The first ionization energy of iridium is 8.97 eV.

For platinum, the first ionization energy is 8.96 eV.

In the gas phase, gold has a first ionization energy of 9.23 eV as a free atom.

What is the first ionization energy of mercury? It is 10.44 eV.

For thallium, the first ionization energy is 6.11 eV.

For lead, the first ionization energy is 7.42 eV.